r²SCAN+rVV10 gives P63/mmc RhTe(10-10) on P-3m1 HfS2(0001) a minimum atom–atom distance between film and substrate of 3.31 angstrom and an interfacial dipole shift of -0.46 eV.

PBEsol+DMFT gives triiron boride in Pnma (-1% biaxial strain in the (010) plane) a largest paramagnetic-state d-shell local moment at long times of 1.177 μ_B, a highest instantaneous on-site magnetic moment of the d electrons of 2.065 μ_B and a QP mass enhancement of 2.268.

B3LYP gives sillenite Bi12TiO20 a lattice parameter a of 10.423 angstrom. Experimentally, it has a = 10.188 Å (X-ray diffraction).

HSE06 predicts that Tl4GeSb2Te in I-42m has a density of states N(E) averaged over approximately EF ± 0.2 eV of 0.030 states/eV per atom.

BEEF-vdW gives gallium(III) bromide in P2_1/c a formation energy per atom of -0.85 eV atom⁻¹. When GaBr3 (phase not stated) is measured, the formation enthalpy is -92.4 kcal/mol (298 K).

r²SCAN gives nickel germanide (Ni7Ge8) in P2/m a B0 of 147 GPa.

r²SCAN gives Ag2ZnSiSe4 in I-4 a conduction-band Fröhlich electron–phonon coupling constant of 0.359, a polaron binding energy for electrons of 9.2 meV, a polaron-renormalized electron effective mass of 0.15 m_0 and a mean longitudinal optical phonon energy of 25 meV.

r²SCAN gives ytterbium copper oxide (Yb2Cu2O5) in Pna2_1 a me* along b of 11 m_0 and an electron mass parallel to the c-axis of 40 m_0.

HSE06 with spin–orbit coupling predicts that indium phosphide/InAlAs (In content 68.75%) on InP(110) has a conduction band offset of In0.6875Al0.3125As with respect to InP of 0.009 eV, a valence band offset of InP with respect to In0.6875Al0.3125As of -0.369 eV, a calculated Eg(InP) of 1.384 eV and a calculated Eg(In0.6875Al0.3125As) of 1.024 eV.

r²SCAN gives intermetallic Nb6VRu5 in Cmmm an absorptive part of the interband relative permittivity at 0.5 eV of 104, an absorptive part of the interband relative permittivity at 0.75 eV of 66, an absorptive part of the interband relative permittivity at 1 eV of 48, an absorptive part of the interband relative permittivity at 1.25 eV of 42, an absorptive part of the interband relative permittivity at 1.5 eV of 39 and an absorptive part of the interband relative permittivity at 2 eV of 36.

HSE06 gives Be on Si's site next to Ge on Si's site in 4H-SiC in P63mc (remark: another spin is within 0.1 eV) a spin magnetic moment in the 0 charge state of 0 μ_B.

r²SCAN predicts that barium gadolinium tantalate in C2/m has a Curie temperature of 0.43 K, a mean-field critical temperature of 0.57 K, a paramagnetic Curie–Weiss temperature of 0.57 K, a magnon bandwidth of 0.068 meV, a spin-wave stiffness coefficient of 0.21 meV Å² and an exchange stiffness of 0.00 pJ/m.

r²SCAN gives TbCo2Ge2 in I4/mmm a volume-normalised absorption cross-section of a small spherical particle in water over 400–700 nm of 17 μm²/μm³ and a volume-normalised absorption cross-section of a small spherical particle in water over 700–1350 nm of 8.3 μm²/μm³.

r²SCAN predicts that Zr2PdAl3 in P63/mmc has a NN Pd–Al separation of 2.61 angstrom and a shortest Zr–Zr bond length of 3.02 angstrom.

SCAN predicts that Cd3SbBr3 in Pm (remark: doubtful: it includes the strain energy of another functional's geometry) has a formation energy per atom of -0.72 eV atom⁻¹.

HSE06 gives C15H11NO2S6 in P-1 a calculated E_gap of 2.55 eV.

r²SCAN+U predicts that Ba3Zr2MoO9 in C2/m has an effective hole mass along a direction 40° from the a axis of 1.8 m_0, a mh* along b of 7.8 m_0 and an effective mass of holes at 40° to the ab-plane normal of 10 m_0.

r²SCAN gives intermetallic Sc2ZnIn in P4/mmm a volume-normalised absorption cross-section of a small spherical particle in water over 400–700 nm of 16 μm²/μm³ and a volume-normalised absorption cross-section of a small spherical particle in water over 700–1350 nm of 3.9 μm²/μm³.

r²SCAN gives intermetallic Rh2CdIn in Fm-3m a volume-normalised absorption cross-section of a small spherical particle in water over 400–700 nm of 20 μm²/μm³ and a volume-normalised absorption cross-section of a small spherical particle in water over 700–1350 nm of 6.3 μm²/μm³.

PET-MAD-S 1.6 (machine-learned potential) predicts that Ti6TaSiC4 in P-6m2 has a lowest optical phonon frequency at Γ (imaginary shown as negative) of 40.48 cm⁻¹.

r²SCAN+U predicts that Cr2O3F in Imma has an intraband plasma frequency of 1.67 eV, a vF,rms of 1.92 ×10⁵ m/s, an electrical resistivity times electron MFP of 36.2 ×10⁻¹⁶ Ω m², a plasma frequency along the direction where it is lowest of 1.42 eV, a largest intraband plasma frequency of 1.86 eV and a ρ × λ (best axis) of 31.0 ×10⁻¹⁶ Ω m².

r²SCAN gives iridium hafnium silicide (Ir2HfSi) in Cmcm a G of 100 GPa and an E of 265 GPa.

HSE06 gives MgZn4 in I4/m (on the lattice of MgAl4) a density of states N(E) averaged over approximately EF ± 0.2 eV of 0.290 states/eV per atom.

PBEsol gives Hg3SSeTe in Imm2 a lowest optical phonon frequency at Γ (imaginary shown as negative) of 16.36 cm⁻¹, a Tr(κL)/3 at 300 K of 0.546 W/m·K and a κl,avg (300 K, no isotope scattering) of 0.547 W/m·K.

r²SCAN gives chalcopyrite-type NaPN2 a volume of 10.7 A^3/atom. Experiment gives NaPN2 (I-42d) a volume of 10.78 Å³/atom (diffraction).

r²SCAN+rVV10 predicts that cesium plutonium zirconium selenide (Cs3Pu2ZrSe6) in C2/m has a Vzz(Zr) of 0.84 ×10²¹ V/m², an EFG asymmetry (Zr) of 0.70, a Zr quadrupolar coupling constant CQ (absolute value) of 3.58 MHz and a position of the highest-frequency peak in the zirconium NQR spectrum of 0.994 MHz.

r²SCAN gives Mg2SnN in P63/mmc a B0 of 73 GPa.

r²SCAN+rVV10 predicts that CsPuGeS3 in P21/m has a calculated minimum direct energy gap of 0.59 eV.

r²SCAN+D3(BJ)-ATM gives Ir substituting for Zn (IrZn) in zinc telluride in P6_422 (1 in 12) (remark: doubtful) a substitution energy of 2.22 eV.

r²SCAN+rVV10 gives rubidium thallium beryllium bromide (RbTlBeBr4) in P2_1/m an E_above_hull of 7 meV atom⁻¹, an atomisation energy per atom of 3.23 eV atom⁻¹, a density ρ of 4.75 g/cm³ and a formation energy per atom including spin-orbit coupling of -1.348 eV atom⁻¹.

r²SCAN with spin–orbit coupling gives Ag2CdGeS4 in I-42m (remark: The undoped crystal's own electrons and holes change the coefficient by 10 μV/K or more up to 10¹⁸ per cm³ at 900 K, and the second set's often at heavier doping and lower temperature too. Those values hang on the gap, and on giving electrons and holes the same relaxation time. r2SCAN usually makes a gap too narrow. HSE06 gives these bands a gap of 1.63 eV) a S (undoped, τ ∝ 1/DOS, 600 K) of -763 μV/K and a S (undoped, τ ∝ 1/DOS, 900 K) of -490 μV/K.

r²SCAN+rVV10 predicts that selenium dibromide in Fd-3m has a real relative permittivity (n² − k²) at 633 nm of 3.0 and an absorptive part ε2 of the complex permittivity for 633 nm light of 12.